Experiment gives YbMn2Ge2 (I4/mmm, 10 atoms per cell, diffraction) a unit cell volume of 178.9 Å³.
Experiments find that FeCl2 (lawrencite, R-3m, hexagonal axes, Z = 3) has a unit cell volume of 196 Å³.
Experiments find that Pu2C3 (Pu2C3 type, I-43d, 40 atoms per cell) has a unit cell volume of 536.6 Å³.
Experiment gives Cs2MnBr4 (Pnma, 28 atoms per cell, diffraction) a unit cell volume of 1072 Å³.
Experiments find that HoMo6S8 (R-3, hexagonal axes, 45 atoms per cell, diffraction) has a unit cell volume of 804.1 Å³.
Experiment gives Hf3As (C2/c, 64 atoms per cell, diffraction) a unit cell volume of 1269 Å³.
Experiment gives Ge2Pt (Pnnm, Z = 2, diffraction) a unit cell volume of 104.4 Å³.
Experiments find that C6H7ON3S (P-1, Z = 2, 123 K, diffraction) has a unit cell volume of 352.2 Å³.
Experiment gives MgSiO3 (majorite, tetragonal garnet, I41/a, 160 atoms per cell, single crystal, X-ray diffraction) a unit cell volume of 1518 Å³.
Experiment gives C10H5F4MnO2 (P-1, Z = 2, 293 K, diffraction) a unit cell volume of 528.4 Å³.
Experiment gives MoS2 (3R, R3m, hexagonal axes, Z = 3, X-ray diffraction) a unit cell volume of 159 Å³.
Experiment gives Sr2VO4 (I4/mmm, 14 atoms per cell, diffraction) a unit cell volume of 185 Å³.
Experiment gives YB2Ru3 (P6/mmm, Z = 1, 295 K, powder X-ray diffraction) a unit cell volume of 78.47 Å³.
Experiment gives K2PdAs2 (Cmcm, 20 atoms per cell) a unit cell volume of 556.1 Å³.
Experiment gives Ca3Cr2(SiO4)3 (uvarovite, Ia-3d, 160 atoms per cell) a unit cell volume of 1732 Å³.
Experiments find that NiAsS (P213, 12 atoms per cell) has a unit cell volume of 183.7 Å³.